With PET-OMAD-S (machine-learned potential), we obtain for ordered Mg0.5Cd0.5 (Pmma, #51) a mean linear thermal expansion coefficient at 300 K of 24.85 10⁻⁶/K, a mean Grüneisen parameter at 300 K of 1.897, a heat capacity at constant pressure at 300 K of 24.96 J/(mol K) and an entropy at 298.15 K of 40.12 J/(mol K). As measured, it has a heat capacity of 12.35 cal/(mol K) for MgCd (298 K).
Calculations on ordered Ge0.375Si0.625 (P-4m2, #115) with PBEsol yield a lowest optical phonon at the zone centre (negative if imaginary) of 91.20 cm⁻¹, a mean linear thermal expansion coefficient at 300 K of 3.819 10⁻⁶/K, a mean Grüneisen parameter at 300 K of 0.574, a heat capacity at constant pressure at 300 K of 21.21 J/(mol K) and an entropy at 298.15 K of 24.07 J/(mol K).
With PBEsol, harmonic, we obtain for elpasolite Cs2NaScF6 (Fm-3m) a ratio of the lowest phonon gap's upper edge to its lower (1 if there is no gap) by PBEsol of 1.12, a zero-point energy by PBEsol of 37.3 meV per atom, a vibrational entropy at 298 K by PBEsol of 323 J/(mol K) and a harmonic heat capacity at 298 K by PBEsol of 226 J/(mol K).
With r2SCAN+rVV10, harmonic, we obtain for Cs2P4S11 (C2, #5) a ratio of the lowest phonon gap's upper edge to its lower (1 if there is no gap) by r2SCAN of 1.05, a zero-point energy by r2SCAN of 47.2 meV per atom, a vibrational entropy at 298 K by r2SCAN of 517 J/(mol K) and a harmonic heat capacity at 298 K by r2SCAN of 360 J/(mol K).
With PET-OMat, harmonic, on a structure that the potential relaxed and DFT didn't, we obtain for TiTaH3 (P4/nmm, #129) (element: H) a ratio of the lowest phonon gap's upper edge to its lower (1 if there is no gap) by a learned potential of 3.35, a zero-point energy by a learned potential of 147.1 meV per atom, a vibrational entropy at 298 K by a learned potential of 67.5 J/(mol K), a mean frequency of H's vibrations by a learned potential of 1198 cm⁻¹, a mean force constant of H by a learned potential of 86 N/m and a root-mean-square displacement of H along one axis at 0 K by a learned potential of 0.1207 Å.
Calculations on rock-salt SrS (Fm-3m) with LDA yield a mean linear thermal expansion coefficient at 300 K of 12.23 10⁻⁶/K, a mean Grüneisen parameter at 300 K of 1.414, a heat capacity at constant pressure at 300 K of 47.80 J/(mol K) and an entropy at 298.15 K of 66.04 J/(mol K). Experimentally, it has a linear thermal expansion coefficient of 14 10⁻⁶/K (rock salt, 298 K), a heat capacity of 48.6 J/(mol K) (cubic) and a standard entropy of 68.2 J/(mol K) (298.15 K, evaluated compilation).
With PBEsol, we obtain for CsCl-type IrAl (at 5 GPa) a mean linear thermal expansion coefficient at 300 K of 6.915 10⁻⁶/K, a mean Grüneisen parameter at 300 K of 2.010, a heat capacity at constant pressure at 300 K of 44.94 J/(mol K) and an entropy at 298.15 K of 52.76 J/(mol K).
With PBEsol, harmonic, at constant volume, we obtain for Zr3AsSe3 (P63/m) a harmonic heat capacity at 298 K by PBEsol of 165.2 J/(mol K).
Calculations on NaTa(BO3)2 (R-3, #148) with PBEsol, harmonic, at constant volume yield a harmonic heat capacity at 298 K by PBEsol of 161 J/(mol K).
With r2SCAN, harmonic, at constant volume, we obtain for Na3Tm5Ag2Te10 (P-3m1, #164) (element: Ag) a harmonic heat capacity at 298 K by r2SCAN of 488 J/(mol K).
With r2SCAN, quasi-harmonic to first order, at constant pressure, we obtain for TlUO3 (Pm-3m) a heat capacity at constant pressure at 300 K by r2SCAN of 111.5 J/(mol K).
Calculations on Be2V3F13 (R-3m) with PET-OMat, quasi-harmonic to first order, at constant pressure (on a structure that the potential relaxed and DFT didn't) yield a heat capacity at constant pressure at 300 K by a learned potential of 351 J/(mol K).
With PBEsol, quasi-harmonic to first order, at constant pressure, we obtain for LaTcPO (P4/nmm, #129) a heat capacity at constant pressure at 300 K by PBEsol of 89.2 J/(mol K).
With r2SCAN, harmonic, at constant volume, we obtain for ThIrSi (P63/mmc, #194) a harmonic heat capacity at 298 K by r2SCAN of 70.2 J/(mol K).
Calculations on RhPtSn (Pnma) (element: Sn) with PBEsol, harmonic yield a ratio of the lowest phonon gap's upper edge to its lower (1 if there is no gap) by PBEsol of 1, a zero-point energy by PBEsol of 24.0 meV per atom, a vibrational entropy at 298 K by PBEsol of 119.1 J/(mol K), a mean frequency of Sn's vibrations by PBEsol of 150 cm⁻¹, a mean force constant of Sn by PBEsol of 178 N/m and a root-mean-square displacement of Sn along one axis at 0 K by PBEsol of 0.0347 Å.
Calculations on Ta5Ga3 (I4/mcm, #140) with a learned potential, quasi-harmonic to first order, at constant pressure, on a structure that the potential relaxed and DFT didn't yield a heat capacity at constant pressure at 300 K by a learned potential of 192.0 J/(mol K).